DFT-r2SCAN run on Rb₂Zn₂OSe₂ (space group #12), uniaxial strain ε = +2% along [100] (remark: without LO-TO splitting) finished: highest Γ-point phonon frequency = 625 cm⁻¹
DFT (LDA) run on SrSiO3 (space group Pm-3m) (remark: without LO-TO splitting) finished: highest Γ-point phonon frequency = 650 cm⁻¹
DFT-r2SCAN run on monoclinic ScOF (space group #14) (remark: without LO-TO splitting) finished: highest Γ-point phonon frequency = 677 cm⁻¹
DFT-PBEsol run on Cd₃In₂GaP₃Se₃ (space group #8), at 3 gigapascals (remark: without LO-TO splitting) finished: highest Γ-point phonon frequency = 369 cm⁻¹
DFT-PBEsol run on AgSnSb₂ (space group #65) (remark: without LO-TO splitting) finished: highest Γ-point phonon frequency = 149 cm⁻¹
DFT-HSE06 run on W₂VMo (space group #225), lattice parameters set to Nb₂VMo values (remark: without LO-TO splitting) finished: highest Γ-point phonon frequency = 274 cm⁻¹
DFT-HSE06 run on HfMoCo₄ (space group #216) (remark: without LO-TO splitting) finished: highest Γ-point phonon frequency = 345 cm⁻¹
DFT (LDA) run on Si (space group #206), at 6 gigapascals (remark: without LO-TO splitting) finished: highest Γ-point phonon frequency = 513 cm⁻¹ [experimental value: Si (Fd-3m) at ambient pressure: highest zone-centre phonon 521 cm⁻¹ (at room temperature, by Raman spectroscopy)]
r2SCAN+rVV10 run on CrSbSe₃ (space group #62) (remark: without LO-TO splitting) finished: highest Γ-point phonon frequency = 280 cm⁻¹
PET-OMat-S (machine-learned potential) run on ε-Fe₃N (remark: without LO-TO splitting) finished: highest Γ-point phonon frequency = 513 cm⁻¹
DFT-r2SCAN run on MnCr₂S₄ (space group #12) (remark: without LO-TO splitting) finished: highest Γ-point phonon frequency = 367 cm⁻¹
DFT-r2SCAN run on orthorhombic AgSCN (remark: without LO-TO splitting) finished: highest Γ-point phonon frequency = 2176 cm⁻¹ [experimental value: AgSCN (C2/c): highest zone-centre phonon 2150 cm⁻¹ (powder, Raman)]